Simulation summary

Ga3AlN4 [I-42m] | AM05 | calculated E_gap: 2.43 eV; vs expt.: Ga3AlN4 (alloy, P63mc): band gap 3.95 eV (film, 106 nm, 300 K, spectroscopic ellipsometry)
Na3TlCl6 [C2] | HSE06 | calculated E_gap: 3.71 eV
GdNi2SiH [Cmcm] | HSE06 | calculated E_gap: 0.00 eV
La3Cu4Sn4 [I-43m], on the lattice of La3Cu4Ga4 | LDA | calculated E_gap: 0.00 eV
PtO2 [Pa-3], +2.4% biaxial strain in the (111) plane | AM05 | calculated E_gap: 0.00 eV; vs expt.: PtO2 (P-3m1): band gap 1.3 eV (film, optical)
dolomite CaMg(CO3)2 [R-3] | GW (G0W0 from r²SCAN) | calculated E_gap: 9.09 eV
Sc6VO12 [R-3] | HSE06 | calculated E_gap: 0.00 eV
MgCr2O4 [Fd-3m] | HSE06 | calculated E_gap: 4.76 eV; vs expt.: MgCr2O4 (Fd-3m): optical gap 1.95 eV (nanostructure, diffuse reflectance)